Task: estimate the DFT-HSE06 result for As$_{4}$HfNi$_{4}$TiZr [Pm] (remark: doubtful: the average over energy may be far from the value at the Fermi level itself, and can even change the other way).
Answer: density of states N(E) averaged over approximately E$_{F}$ ± 0.4 eV 0.190 states/eV per atom

Task: estimate the DFT-r2SCAN result for ordered TiTa$_{0.5}$Nb$_{0.5}$C$_{2}$ [I4/mmm].
Answer: density of states N(E) averaged over approximately E$_{F}$ ± 0.4 eV 0.283 states/eV per atom

Task: estimate the DFT-r2SCAN result for neutral $\mathrm{Ge_{Sn}}$ in Ge$_{3}$SiSn$_{2}$ [I$\bar{4}$m2] (30-atom cell).
Answer: density of states N(E) averaged over approximately E$_{F}$ ± 0.4 eV 0.035 states/eV per atom

Task: estimate the DFT-HSE06 result for AuGeSb [P3m1].
Answer: density of states N(E) averaged over approximately E$_{F}$ ± 0.4 eV 0.389 states/eV per atom

Q: What does rev-vdW-DF2 give for TiReS$_{4}$ (titanium rhenium sulfide) [P$\bar{3}$m1] (at 3 GPa)?
A: The density of states N(E) averaged over approximately E$_{F}$ ± 0.4 eV is 0.638 states/eV per atom, the spin polarization near the Fermi level is 8.19 % and the maximum site-projected spin moment is 0.404 μB.

Q: What does DFT-r2SCAN give for neutral $\mathrm{In_{As}}$ in AsC$_{2}$InTa$_{4}$ [P$\bar{6}$m2] (32-atom cell)?
A: The density of states N(E) averaged over approximately E$_{F}$ ± 0.4 eV is 0.351 states/eV per atom.

Task: estimate the optB88-vdW result for AlB$_{2}$Fe$_{2}$ MAB phase.
Answer: density of states N(E) averaged over approximately E$_{F}$ ± 0.4 eV 0.487 states/eV per atom, spin polarization near the Fermi level -3.14 % and maximum site-projected spin moment 1.211 μB
In experiments on AlB2Fe2 (Cmmm), the ordered moment is 1.4 μB (orthorhombic AlFe2B2 type, for Fe, neutron powder diffraction).

Q: What does DFT (LDA) give for TaW$_{3}$Se$_{8}$ (tantalum tungsten selenide) [P$\bar{6}$m2] (-2% uniaxial strain along [11-20])?
A: The density of states N(E) averaged over approximately E$_{F}$ ± 0.4 eV is 0.207 states/eV per atom.

Task: estimate the DFT-HSE06 result for neutral $\mathrm{V_{O}}$ (6-fold site) in Sr$_{2}$NiTaO$_{6}$ (strontium nickel tantalum oxide) [I4/m] (40-atom cell).
Answer: density of states N(E) averaged over approximately E$_{F}$ ± 0.4 eV 0.080 states/eV per atom, spin polarization near the Fermi level 99.90 %, total magnetization of the cell 6 μB and maximum site-projected spin moment 1.577 μB

Q: What does DFT (LDA) give for intermetallic Mg$_{3}$Ni$_{8}$Sn [Cm]?
A: The density of states N(E) averaged over approximately E$_{F}$ ± 0.4 eV is 0.976 states/eV per atom.

Q: What does DFT-HSE06 give for neutral $\mathrm{C_{i}}$ in intermetallic HfZr$_{4}$Ag [P4/mmm] (24-atom cell)?
A: The density of states N(E) averaged over approximately E$_{F}$ ± 0.4 eV is 0.734 states/eV per atom.

Task: estimate the SOGGA result for Pt$_{3}$Ni$_{4}$Ge$_{4}$ (platinum nickel germanide) [P3m1] (+0.8% uniaxial strain along [0001]).
Answer: density of states N(E) averaged over approximately E$_{F}$ ± 0.4 eV 0.448 states/eV per atom

Q: What does DFT (LDA) give for AsPS$_{2}$U$_{2}$ [P4/nmm] (1 + 1 superlattice)?
A: The density of states N(E) averaged over approximately E$_{F}$ ± 0.4 eV is 1.700 states/eV per atom, the spin polarization near the Fermi level is 58.64 % and the maximum site-projected spin moment is 1.746 μB.

Q: What does r2SCAN-L give for Pt2PdAl [Fmmm]?
A: The density of states N(E) averaged over approximately E$_{F}$ ± 0.4 eV is 0.556 states/eV per atom.

Task: estimate the AM05 result for FeB-type HfSi [Pnma].
Answer: density of states N(E) averaged over approximately E$_{F}$ ± 0.4 eV 0.275 states/eV per atom

Task: estimate the DFT (LDA) result for intermetallic TiMoCo$_{8}$Al$_{2}$ [P3m1].
Answer: density of states N(E) averaged over approximately E$_{F}$ ± 0.4 eV 1.332 states/eV per atom, spin polarization near the Fermi level -4.49 % and maximum site-projected spin moment 0.501 μB